Simulation summary

MoTiAl2 intermetallic [P4/mmm] by PBEsol+DMFT -> linear specific heat coefficient γ 6.460 mJ/(mol K²)
Tb5Ni2In4 intermetallic [Pbam] by r2SCAN meta-GGA -> E_above_hull 3 meV/atom, density of states at the Fermi level 0.65 per eV per atom, Sommerfeld constant without mass enhancement 16.8 mJ/(mol K²), density 8.87 g/cm3
Se38Te33As29 glass by r2SCAN+rVV10 (remark: a learned potential made the glass) -> vibrational entropy S_vib at 300 K 5.48 k_B per atom, zero point energy E_ZP 22.5 meV/atom
Ba2TiTaO6 [P4/mmm], on the lattice of Ba2ZrTaO6 by PBEsol+DMFT -> linear specific heat coefficient γ 19.51 mJ/(mol K²)
NiAg intermetallic [R-3m] by PBEsol+DMFT -> linear specific heat coefficient γ 24.38 mJ/(mol K²)
LaNi2Ge2 [I4/mmm] by r2SCAN meta-GGA -> E_above_hull 0.0 meV/atom, cohesive energy per atom 4.90 eV atom⁻¹, density of states at the Fermi level 0.79 per eV per atom, Sommerfeld constant without mass enhancement 9.35 mJ/(mol K²), density 7.70 g/cm3; vs experiment: Sommerfeld coefficient = 12.4 mJ/(mol K²) (from 2.93 to 6.41 K, from the heat capacity, on a polycrystal)
CaZrN2 (calcium zirconium nitride) [R-3m] by r2SCAN meta-GGA -> entropy of lattice vibrations at 50 K 2.4 J/(mol K), entropy of lattice vibrations at 100 K 14.4 J/(mol K), entropy of lattice vibrations at 200 K 46.0 J/(mol K), entropy of lattice vibrations at 298 K 74.4 J/(mol K), entropy of lattice vibrations at 600 K 136.0 J/(mol K), entropy of lattice vibrations at 1000 K 184.8 J/(mol K)
palladium diarsenide (PdAs2) [Pnnm] by r2SCAN meta-GGA -> E_above_hull 22 meV/atom, cohesive energy per atom 3.60 eV atom⁻¹, density of states at the Fermi level 0.26 per eV per atom, Sommerfeld constant without mass enhancement 1.80 mJ/(mol K²), density 7.53 g/cm3; vs experiment: PdAs2 (Pa-3): density = 7.9 g/cm³
CaMg3Ga intermetallic [P21/m] by r2SCAN meta-GGA -> E_above_hull 29 meV/atom, cohesive energy per atom 2.22 eV atom⁻¹, density of states at the Fermi level 0.43 per eV per atom, Sommerfeld constant without mass enhancement 5.05 mJ/(mol K²), density 2.46 g/cm3
Ag5AuIn2 intermetallic [Pbam] by r2SCAN meta-GGA -> E_above_hull 41 meV/atom, cohesive energy per atom 2.90 eV atom⁻¹, density of states at the Fermi level 0.27 per eV per atom, Sommerfeld constant without mass enhancement 5.20 mJ/(mol K²), density 10.93 g/cm3, formation energy per atom including spin-orbit coupling -0.078 eV atom⁻¹
Co4Cu intermetallic [R-3m] by PBEsol+DMFT -> linear specific heat coefficient γ 53.05 mJ/(mol K²)
YPtIn5 intermetallic [P4/mmm] by r2SCAN meta-GGA -> E_above_hull 25 meV/atom, cohesive energy per atom 3.66 eV atom⁻¹, density of states at the Fermi level 0.38 per eV per atom, Sommerfeld constant without mass enhancement 6.23 mJ/(mol K²), density 8.72 g/cm3, formation energy per atom including spin-orbit coupling -0.541 eV atom⁻¹
PtBi2Se (platinum bismuth selenide) [R-3m] by r2SCAN+rVV10 -> E_above_hull 98 meV/atom, cohesive energy per atom 3.73 eV atom⁻¹, density of states at the Fermi level 0.42 per eV per atom, Sommerfeld constant without mass enhancement 4.00 mJ/(mol K²), density 11.53 g/cm3, formation energy per atom including spin-orbit coupling -0.158 eV atom⁻¹
Ag3Sb [Pmmn] by r2SCAN meta-GGA -> E_above_hull 44 meV/atom, cohesive energy per atom 2.74 eV atom⁻¹, density of states at the Fermi level 0.20 per eV per atom, Sommerfeld constant without mass enhancement 1.88 mJ/(mol K²), density 9.50 g/cm3, formation energy per atom including spin-orbit coupling 0.046 eV atom⁻¹; vs experiment: formation enthalpy = -0.5199 kJ/mol (powder); Ag3Sb (dyscrasite): density = 9.74 g/cm³
Ag2HgSnTe3S [Cm] by r2SCAN+rVV10 -> entropy of lattice vibrations at 50 K 96.0 J/(mol K), entropy of lattice vibrations at 100 K 188.0 J/(mol K), entropy of lattice vibrations at 200 K 308.0 J/(mol K), entropy of lattice vibrations at 298 K 384.0 J/(mol K), entropy of lattice vibrations at 600 K 520.8 J/(mol K), entropy of lattice vibrations at 1000 K 622.4 J/(mol K)
Ti3Pd2Cu2As4 (titanium palladium copper arsenide) [Pm] by r2SCAN meta-GGA -> E_above_hull 63 meV/atom, cohesive energy per atom 4.39 eV atom⁻¹, density of states at the Fermi level 0.47 per eV per atom, Sommerfeld constant without mass enhancement 12.2 mJ/(mol K²), density 7.32 g/cm3
LaMnAgSi2 (lanthanum manganese silver silicide) [I-4m2] by r2SCAN meta-GGA -> E_above_hull 26 meV/atom, cohesive energy per atom 4.41 eV atom⁻¹, density of states at the Fermi level 0.40 per eV per atom, Sommerfeld constant without mass enhancement 4.65 mJ/(mol K²), density 6.16 g/cm3
Ti5BBi3 [P63/mcm] by r2SCAN meta-GGA -> E_above_hull 65 meV/atom, cohesive energy per atom 4.39 eV atom⁻¹, density of states at the Fermi level 0.36 per eV per atom, Sommerfeld constant without mass enhancement 7.65 mJ/(mol K²), density 8.92 g/cm3, formation energy per atom including spin-orbit coupling -0.298 eV atom⁻¹
wolframite-type iron orthoniobate (FeNbO4) by r2SCAN+U -> entropy of lattice vibrations at 50 K 3.6 J/(mol K), entropy of lattice vibrations at 100 K 19.8 J/(mol K), entropy of lattice vibrations at 200 K 63.0 J/(mol K), entropy of lattice vibrations at 298 K 103.2 J/(mol K), entropy of lattice vibrations at 600 K 192.6 J/(mol K), entropy of lattice vibrations at 1000 K 265.2 J/(mol K)
Ra2AcIrO6 [R-3] by r2SCAN meta-GGA -> E_above_hull 0.0 meV/atom, cohesive energy per atom 5.49 eV atom⁻¹, density of states at the Fermi level 0.27 per eV per atom, Sommerfeld constant without mass enhancement 6.3 mJ/(mol K²), density 9.52 g/cm3, formation energy per atom including spin-orbit coupling -2.443 eV atom⁻¹
TiCrMn intermetallic [Imma] by r2SCAN meta-GGA -> E_above_hull 68 meV/atom, cohesive energy per atom 3.81 eV atom⁻¹, density of states at the Fermi level 0.55 per eV per atom, Sommerfeld constant without mass enhancement 3.90 mJ/(mol K²), density 6.42 g/cm3
AgNi(O2)2 [P-1] by r2SCAN+U -> E_above_hull 158 meV/atom, density of states at the Fermi level 0.28 per eV per atom, Sommerfeld constant without mass enhancement 4.02 mJ/(mol K²), density 5.94 g/cm3
orthopyroxene-type cobalt(II) metasilicate (CoSiO3) by r2SCAN+U -> C_V at 50 K 9.0 J/(mol K), C_V at 100 K 30.5 J/(mol K), C_V at 200 K 64.0 J/(mol K), C_V at 298 K 83.5 J/(mol K), C_V at 600 K 109.5 J/(mol K), C_V at 1000 K 118.5 J/(mol K)
Sr2Ir5Si4 [Fmmm] by r2SCAN meta-GGA -> E_above_hull 49 meV/atom, cohesive energy per atom 6.11 eV atom⁻¹, density of states at the Fermi level 0.39 per eV per atom, Sommerfeld constant without mass enhancement 10.2 mJ/(mol K²), density 10.47 g/cm3, formation energy per atom including spin-orbit coupling -0.822 eV atom⁻¹